Calculated properties

DFT-r2SCAN predicts that LiSn4Se5 [I4/m] has a √⟨v_F²⟩ of 5.84 10⁵ m/s. DFT-r2SCAN predicts that Y2AgAuO4 [No. 187] (remark: signs depend on the cell's orientation) has a r22 (electronic contribution) of -0.09 pm/V. DFT (LDA) gives InGa2Sb3As6 [No. 156] a near-Fermi-level density of states (DOS, window half-width ≈ 0.4 eV) of 0.322 states/eV per atom. r2SCAN with HSE06 band edges gives Sb on Te's site in RuAsTe [P21/c] (in the growth that favours it most) a formation energy for E_F in the middle of the band gap of 0.11 eV. r2SCAN+U predicts that MnTi(SO4)3 [R3c] (at 300 K) has a ρc_v of 1.92 MJ/(m³ K). r2SCAN+rVV10 gives WRu3 [No. 187] a crystallographic density D_x of 14.43 g/cm3, an energy relative to competing phases of 132 meV/atom, an E_coh of 7.04 eV/atom and a D(E_F) of 0.96 per eV per atom. r2SCAN shifted to the HSE06 gap gives LiCdNbO4 [No. 63] a RI at 589 nm (along a) of 1.93, a refractive index for 589 nm light polarised parallel to the b-axis of 1.99 and a refractive index for 589 nm light polarised parallel to the c-axis of 1.97. r2SCAN+rVV10 with HSE06 band edges gives the 2H delafossite AgAlO2(10-10)/rhombohedral NaScO2(10-11) interface a valence band offset E_v(film) − E_v(substrate) of 0.20 eV and a conduction band offset E_c(film) − E_c(substrate) of -2.71 eV. SCAN+rVV10 gives the (010) surface plane of MgY2Te4 [No. 12] (4.3 Å thick film) a conduction band minimum below the vacuum level of 3.68 eV. MACE-MPA-0 (machine-learned potential) predicts that Na2HfWO6 [No. 148] has a lowest q = 0 optical phonon frequency ν_opt (minus sign if imaginary) of 39.79 cm-1. r2SCAN+rVV10 gives Ba3Au3As2 [Cmcm] a Fermi-level DOS including spin-orbit effects of 0.26 per eV per atom. r2SCAN+U gives fresnoite-type K2V3O8 (remark: the magnetic order is undecided) a maximum local magnetic moment of 0.66 μB, a magnetisation μ_0M of 0.056 T and a lowest energy among non-FM spin configurations, referenced to FM of 0.0 meV per magnetic atom. Measurements on it find an ordered moment of 0.72 μB (single crystal, for V, 1.6 K, single-crystal neutron diffraction). DFT-r2SCAN gives Rh4Sn3As [No. 6] an optical dielectric constant (real part, 633 nm) of 4.3 and an absorptive part ε_2 of the complex permittivity for 633 nm light of 20. DFT-r2SCAN gives Ca2Mg(CO3)3 [No. 165] a volume of 11.2 Å3/atom. DFT-r2SCAN predicts that MnCo2GaN [No. 123] has an unscreened free-electron (Drude) plasma energy of 3.63 eV, a minimum unscreened plasma energy over polarizations of 3.11 eV, a lowest-energy plasmon of 7.71 eV, a solar absorptivity of the opaque material of 50 %, a luminous transmittance T_lum for a 10 nm thin film of 33 % and a width of the hyperbolic frequency range of 0.00 eV. r2SCAN+rVV10 gives Tl2TiOS2 [No. 14] a total magnetic moment per atom of 0.00 μB/atom. DFT-r2SCAN predicts that a neutral sulfur self-interstitial in FrCu3S2 [No. 164] (36 atoms per supercell) has a maximum host-atom displacement of 0.476 Å. r2SCAN+rVV10 gives a cubic NaBr(110)/orthorhombic Nd2S3(101) junction, lattice match 2 a W_sep of 0.532 J/m², a d_min (film–substrate) of 2.79 Å and a potential step due to the interface dipole of -0.772 eV. r2SCAN with HSE06 band edges predicts that an oxygen self-interstitial in Ga(IO3)3 [No. 173] has a number of singly occupied orbitals in the +2 charge state of 2, a number of singly occupied orbitals in the +1 charge state of 1, a number of singly occupied orbitals in the 0 charge state of 0.00 and a number of singly occupied orbitals in the -2 charge state of 0.00. r2SCAN with HSE06 band edges predicts that S on O's site in CaSe2O5 [Pbca] (site 8c at 0.24 0.13 0.77, in the growth that favours it most) (remark: further charges may be stable) has a defect formation energy at the valence band maximum (q = +2) of 2.31 eV, a defect formation energy at the valence band maximum (q = +1) of 3.21 eV and a defect formation energy at the valence band maximum (q = 0) of 4.16 eV. r2SCAN+rVV10 gives Rb2Ce2NpS6 [C2/m] a size of the spin moment per cerium atom with spin-orbit interaction included of 0.93 μB, a size of the spin moment per neptunium atom with spin-orbit interaction included of 2.85 μB and a total spin moment (SOC included) of 4.85 μB per formula unit. r2SCAN+rVV10 predicts that BiAsO3 [P21/c] has a Bi RMS displacement per axis at 298 K of 0.098 Å, an As RMS displacement per axis at 298 K of 0.092 Å and an O RMS displacement per axis at 298 K of 0.118 Å. DFT-r2SCAN predicts that InAl2B28 [P1] has a maximum ρλ over the transport axes of 247 ×10⁻¹⁶ Ω m². r2SCAN+rVV10 predicts that Tl2Sr2US6 [No. 12] has a principal component of the electric field gradient at the thallium site of -5.29 ×10²¹ V/m², an EFG asymmetry parameter η at the Tl site of 0.22, a principal component of the electric field gradient at the strontium site of 3.29 ×10²¹ V/m², an EFG asymmetry parameter η at the Sr site of 0.16, an absolute value of the nuclear quadrupole coupling constant of strontium of 24.3 MHz and a maximum strontium nuclear quadrupole resonance (NQR) frequency of 4.03 MHz.